Q: What does PBE0@PBE give for NaTlO2 (R-3m)?
A: The computed minimum direct energy gap is 2.540 eV.

Q: What does HSE06@PBE give for magnesium aluminate spinel (at a pressure of 4.5 GPa)?
A: The computed minimum direct energy gap is 7.310 eV.

Q: What does GGA-PBEsol give for ScGaN2 (R-3m) (+2% (0001) biaxial strain, out-of-plane dimension fixed)?
A: The computed minimum direct energy gap is 2.547 eV.

Q: What does r²SCAN give for Al4P3As (11-20) (R3m) (d_slab = 9.8 Å)?
A: The computed minimum direct energy gap is 1.457 eV.

Q: What does GLLB-SC give for InS (indium monosulfide) (R3m) (lattice parameters set to InSe values)?
A: The computed minimum direct energy gap is 1.205 eV.
Experimentally, unstrained InS (orthorhombic, Pnnm) has a smallest direct gap of 2.58 eV (single crystal, 10 K, optical absorption).

Q: What does GGA-PBE give for Rb2PbCl6 (rubidium hexachloroplumbate) (Fm-3m)?
A: The computed minimum direct energy gap is 1.257 eV.

Q: What does GW (G₀W₀@PBEsol) give for CaAl2Si2-type BaMg2As2 (P-3m1)?
A: The computed minimum direct energy gap is 2.235 eV.

Task: estimate the B3LYP result for zincblende mercury telluride.
Answer: computed minimum direct energy gap 0.507 eV
When it is measured, the band gap is 0.0 eV (300 K).